C$_4$H$_6$N$_4$O$_3$S$_2$ [P$\bar{1}$] by HSE06+D3 => average volume per atom 10.7 Å³ per atom; vs observed: volume 10.81 Å³/atom (100 K, diffraction)
Ca$_5$(PO$_4$)$_3$F (calcium fluoride phosphate) [P6$_3$/m] by LDA => average volume per atom 11.8 Å³ per atom; vs observed: volume 12.51 Å³/atom (diffraction)